| crystal | symmetry | case | functional | remark | theoretical band gap [eV] | measured |
|---|---|---|---|---|---|---|
| CaLaY2Te4 | P2/m | - | r²SCAN+rVV10 | - | 0.0 | - |
| L12 NbRu3 | - | uniaxial strain ∥ [110]: +2.4%, transverse dimensions constant | vdW-DF3-opt1 | - | 0.0 | unstrained NbRu3 (phase not stated): band gap = 0 eV (a metal, no gap) |
| InGa3N4 | P-4m2 | +0.75% uniaxial strain parallel to [100] | DFT-HSE06 | - | 2.0 | InGa3N4 (alloy, P63mc): band gap = 2.55 eV (film, 105 nm, 295 K, optical transmission) |
| BaV2F6 | P-31m | - | DFT-HSE06 | - | 3.4 | - |
| La6CoIn | C2/m | - | DFT-r2SCAN | - | 0.0 | - |
| Pt2Au | P-3m1 | (0001) surface, 20.9 Å film | WC | - | 0.0 | - |
| CdGaAlSe4 | I-4 | - | r²SCAN+rVV10 | - | 2.2 | - |
| Ag6Te2Se | C2/m | - | DFT-HSE06 | - | 0.0 | - |
| CuVS2 | R3m | - | DFT-HSE06 | - | 1.4 | - |
| cadmium(II) selenide | Fm-3m | uniaxial strain ∥ [001]: +1.5%, transverse dimensions constant | DFT-HSE06 | doubtful | 0.3 | unstrained CdSe (P63mc): band gap = 1.73 eV (bulk) |
| Na2UPuTe4 | P2/m | - | DFT-HSE06 | - | 0.7 | - |
| MoAu3 | P63/mmc | - | DFT-HSE06 | - | 0.0 | - |
| MgZrN2 | I4_1/amd | - | mTASK | - | 1.5 | - |
| Mg2ScTa3N6 | C2/m | - | DFT-HSE06 | - | 0.0 | - |
| RbGd2Se6 | Immm | - | DFT-HSE06 | - | 0.0 | - |
| CsZnP | P-6m2 | - | DFT (LDA) | - | 0.7 | - |
| Tm2O2(CN2) | P-3m1 | - | DFT-HSE06 | 4f levels left out | 5.3 | - |
| Ca2CrNbO6 | P2_1/c | (010) face, 11.0 Å slab | r²SCAN+rVV10 | not the ground state | 1.4 | - |
| SrCo4Ge6 | I-42m | (001) face, 8.5 Å slab | DFT-r2SCAN | doubtful: the gap is so narrow that the bands may be crossed or inverted | 0.1 | - |
| SrCa4Co2N4 | P4/ncc | - | DFT-r2SCAN | - | 0.7 | - |
| pseudolyonsite (copper(II) orthovanadate) | - | - | DFT-HSE06 | - | 3.3 | Cu3V2O8 (phase not stated): band gap = 2.0 eV (n-type, approximate) |
| Y2C3N6 | C2/m | - | DFT-r2SCAN | - | 2.8 | - |
| Ba3Bi4O12 | Im-3m | - | DFT-HSE06 | - | 0.0 | - |
| C14H32Cl8Fe2N4O6 | P-1 | - | DFT-HSE06 | - | 3.4 | - |
| Sc4RuCo | I422 | - | DFT-r2SCAN | - | 0.0 | - |
| cubic potassium trifluoromanganate | - | - | SCAN | - | 3.2 | - |
| Ca10Ge6F | I-42m | - | DFT-HSE06 | - | 0.0 | - |
| FrK2NbO4 | I-42m | - | B3PW91 | - | 5.5 | - |
| PaOsPO | P4/nmm | - | DFT-HSE06 | - | 0.6 | - |
| Cs2PO4 | P21/m | - | DFT-HSE06 | - | 1.2 | - |
| AuAg2In2 | I4mm | - | DFT-HSE06 | - | 0.0 | - |
| ZrNbGaC | P-6m2 | P-6m2 order with 33% unlike pairs | r²SCAN+rVV10 | - | 0.0 | - |